Calculated properties

Formula; Space group; System; Functional; Remark; Result; lab value
rhombohedral CoCu6; R-3m; -; vdW-DF2; doubtful: it includes the strain energy of another functional's geometry; formation energy from the elements 0.15 eV/atom; -
cubic NbNi4Au; F-43m; -; DFT-r2SCAN; -; formation energy from the elements -0.22 eV/atom; -
orthorhombic TaRhGe; Pnma; -; r2SCAN+D4; -; formation energy from the elements -0.59 eV/atom; -
orthorhombic TiAlCr2N4; Pmm2; external pressure of 4.5 GPa; DFT-PBEsol; -; cell volume per atom 8.6 Å3/atom; -
Co2Pd2AsP; P4mm; -; DFT-r2SCAN; -; "Co 3d contribution to N(E_F) in states per eV per Co atom 0.26; Pd 4d contribution to N(E_F) in states per eV per Pd atom 0.17; As 4s contribution to N(E_F) in states per eV per As atom 0.049; As 4p contribution to N(E_F) in states per eV per As atom 0.16; P 3p contribution to N(E_F) in states per eV per P atom 0.091"; -
δ-Ni2Al3; P-3m1; -; r2SCAN+DMFT at 600 K with a fixed double counting, paramagnetic; -; "energy gap from paramagnetic DMFT 0.0 eV; mass enhancement m*/m from DFT+DMFT 1.09; Sommerfeld parameter γ per f.u. in dynamical mean-field theory (DMFT) 3.1 mJ/(mol K²); largest equal-time local moment ⟨m_z²⟩^(1/2) from dynamical mean-field theory (DMFT) 0.91 μB; largest long-lived local moment along one axis in paramagnetic DMFT 0.03 μB"; -
monoclinic YVF7; P2_1/c; -; r2SCAN+U shifted to the HSE06 gap; -; "static index of refraction (electronic only) 1.56; optical dielectric constant 2.44; index of refraction at 589 nm 1.58; long-wavelength birefringence 0.058; birefringence Δn at 589 nm 0.063; ν_d 45"; -
tetragonal UNiSb2; P4/nmm; -; HISS; not the ground state; "density of states within about 0.2 eV of the Fermi energy 0.298 states/eV per atom; spin polarization near the Fermi level 6.91 %; max. atomic spin moment m_s 1.931 μB"; -
monoclinic Na4InSbO6; C2; -; r2SCAN + spin-orbit coupling; -; "spin-splitting energy ΔE (VB) 9 meV; spin-orbit-induced spin splitting in the conduction band 0.00 meV"; -
molybdenum; -; biaxial ε_∥ = -0.8%, (111) plane; PET-OMAD-S (machine-learned potential); -; cell volume per atom 15.2 Å3/atom; unstrained Mo (Im-3m): volume 15.58 Å³/atom (diffraction)
trigonal PtCu2Zn6; P-3m1; -; DFT-r2SCAN; -; "interband contribution to ε_2 at 3 eV 12; interband contribution to ε_2 at 5 eV 6.1"; -
hexagonal Nb4GaGeC2; P-6m2; -; DFT-r2SCAN; -; (ρλ)_max (worst transport axis) 32.5 ×10⁻¹⁶ Ω m²; -
amorphous (Ga2O3)0.247(ZnO)0.387(SnO2)0.28(Al2O3)0.087; -; -; r2SCAN+rVV10; a learned potential made the glass; material density 5.35 g cm⁻³; -
monoclinic In2Se5; Cc; -; r2SCAN+rVV10 shifted to the HSE06 gap; -; "static index of refraction (electronic only) 2.82; optical dielectric constant 7.98; index of refraction at 589 nm 3.27; long-wavelength birefringence 0.165; birefringence Δn at 589 nm 0.124; photon energy at which the direct absorption coefficient reaches 1 μm⁻¹ 2.05 eV"; -
trigonal Ba3CaCo2O8; P-3m1; -; DFT-r2SCAN; not the ground state; max. atomic spin moment m_s 3.127 μB; -
Ca2Zr2BiSb; P4mm; -; r2SCAN+rVV10; -; "abs. cross section per particle volume (small sphere in water, 400–700 nm) 12 μm²/μm³; abs. cross section per particle volume (small sphere in water, 700–1350 nm) 4.8 μm²/μm³"; -
monoclinic TaNi2Se2S; P2_1/m; -; r2SCAN+rVV10; -; stiffness coefficient c46 21.9 GPa; -
tetragonal Ba2HfSe2S2; I4/mmm; -; r2SCAN + spin-orbit coupling; The undoped crystal's own electrons and holes change the coefficient by 10 μV/K or more up to 10¹⁹ per cm³ at 900 K, and the second set's often at heavier doping and lower temperature too. Those values hang on the gap, and on giving electrons and holes the same relaxation time. r2SCAN usually makes a gap too narrow. HSE06 gives these bands a gap of 1.27 eV; "thermoelectric power of the undoped crystal at 600 K -443 μV/K; thermoelectric power of the undoped crystal at 900 K -350 μV/K"; -
hexagonal TiCuZn; P-6m2; -; DFT-r2SCAN; -; "lightness in the CIE L*a*b* color space 83; redness (a*) -1; CIE 1976 b* coordinate 5; C* (CIELAB color) 5"; -
half-Heusler CaAuBi; -; valence-band holes; r2SCAN + spin-orbit coupling; The undoped crystal's own electrons and holes change the coefficient by 10 μV/K or more up to 10²⁰ per cm³ at 300 K, up to 10²⁰ at 600 K and up to 10²⁰ at 900 K, and the second set's often at heavier doping and lower temperature too. Those values, of which some even have their sign reversed, hang on the overlap, and on giving electrons and holes the same relaxation time. r2SCAN can close a real gap. HSE06 gives these bands no gap; "thermopower S with 1e+18 carriers/cm³ at 900 K -68 μV/K; thermopower S with 1e+19 carriers/cm³ at 900 K -68 μV/K; thermopower S with 1e+20 carriers/cm³ at 900 K -65 μV/K; thermopower S with 1e+21 carriers/cm³ at 900 K 33 μV/K"; -
CsRb4Br5; I4/mmm; (110) surface, 3.5 Å film; DFT-HSE06; -; surface ionization energy 6.38 eV; -
BaPt(AsO4)2; P-3; -; DFT-r2SCAN; -; stiffness coefficient c15 -3.1 GPa; -
orthorhombic lithium copper vanadate; Imma; neutral missing oxygen atom, O-rich environment, lattice site 8h, frac. coords 0 0.01 0.73; DFT-r2SCAN; -; formation energy before geometry optimization 4.70 eV; -
monoclinic FeTe2O5Br; P2_1/c; -; DFT-PBEsol; -; formation energy from the elements -1.00 eV/atom; -